Calculated properties

crystal & space group & case & theory & computed energy band gap [eV] & expt. \\
\hline
In3Pd4Co & P2/m, monoclinic & (001) in-plane biaxial strain of +0.8% & DFT-HSE06 & 0.00 & - \\
Na3IO4 & Pmn21, orthorhombic & - & DFT-r2SCAN & 2.39 & - \\
HfNp2UN4 & P2/m, monoclinic & - & DFT-HSE06 & 0.00 & - \\
CrMnF5 & C2/c, monoclinic & - & r²SCAN+U & 2.41 & - \\
Ti5C4N & Immm & - & DFT-r2SCAN & 0.00 & - \\
RbScTe2 & R3m & - & DFT-HSE06 & 1.71 & - \\
magnesium silicon arsenide & Pna21, orthorhombic & - & DFT-PBEsol & 1.36 & MgSiAs2 (I-42d): band gap = 1.83 eV \\
Nb2ZrZnO8 & P2, monoclinic & - & DFT-HSE06 & 4.96 & - \\
FeAg3Cl2F6 & C2/m, monoclinic & - & DFT-HSE06 & 0.51 & - \\
BiInHg2Sr & C2/m, monoclinic & - & DFT (LDA) & 0.00 & - \\
CaFe2P4O14 & P-1, triclinic & - & DFT-HSE06 & 3.80 & - \\
AgLi2F3 & P-3m1, trigonal & external pressure of 4.5 GPa & r²SCANh & 3.58 & - \\